formula & symmetry & case & functional & calculated minimum direct energy gap [eV] & measured \\
\hline
Hf$_2$SnS$_4$Se$_2$ & #164 & +5.4% shear strain between [0001] and [1-100] & DD-r²SCANH & 1.999 & - \\
BaSrS2O6 & R-3 & on the lattice of BaSrSe2O6 & AM05 & 4.561 & - \\
ordered GaP$_{0.25}$As$_{0.5}$Sb$_{0.25}$ & #121 & on the lattice of Al4PAs2Sb & hybrid DFT (HSE06) & 1.220 & - \\
2H delafossite YCuO$_2$ & - & +1.6% biaxial strain in the (10-10) plane & LAK & 3.094 & - \\
Li3N & P6/mmm & -2% biaxial strain in the (0001) plane & hybrid DFT (HSE06) & 2.267 & - \\
calcium peroxide (CaO$_2$) & #71 & at 10 GPa & HSEsol & 4.585 & - \\
fluorite-type SrCl2 & Fm-3m & -1.2% biaxial strain in the (111) plane & evGW0@r²SCAN & 8.409 & unstrained SrCl2 (Fm-3m): band gap 7.5 eV \\
Ra$_4$SrTe$_5$ & #166 & - & hybrid DFT (HSE06) & 2.893 & - \\
ordered MgAl$_{0.5}$Ga$_{1.5}$O$_4$ & #166 & - & hybrid DFT (HSE06) & 5.381 & - \\
2H-AuAlO2 & P63/mmc & - & hybrid DFT (HSE06) & 2.626 & - \\
RbCa$_2$Cl$_5$ & #71 & at 6 GPa & hybrid DFT (HSE06) & 6.031 & - \\
Sn$_2$HgC$_3$N$_6$ & #12 & - & WC & 1.661 & - \\
ordered Zn$_{0.5}$Cd$_{0.5}$Se$_{0.25}$Te$_{0.75}$ & #5 & on the lattice of Zn2Cd2STe3 & hybrid DFT (HSE06) & 1.815 & - \\
CdPbO$_3$ & #148 & - & hybrid DFT (HSE06) & 1.238 & - \\
α-osmium tetraphosphide(010) slab & - & 18.7 Å film & HISS & 1.359 & bulk OsP4 (h, triclinic, P-1): band gap 0.6 eV (powder, 450 to 500 K, thermal gap, twice the resistivity activation energy, resistivity vs temperature) \\
CdCl2 & R-3m & sheet, 2 layers & HSE06@PBE & 5.094 & bulk CdCl2 (R-3m): band gap 6.4 eV (single crystal, near-normal-incidence reflectance) \\